In experiments on Cu3Au (Pm-3m), the formation enthalpy is -28.45 kJ/mol (quoted from Orr). r2SCAN+rVV10 predicts that L12 Cu3Au [Pm-3m] has a formation enthalpy of -0.04 eV per atom.

PET-OMAD-S (machine-learned potential) gives Hg₅Ir₂ [C2/m] (lattice parameters set to Ir₂Ag₅ values) a minimum optical phonon frequency ω_min at the Γ point (imaginary modes negative) of 67.44 cm-1.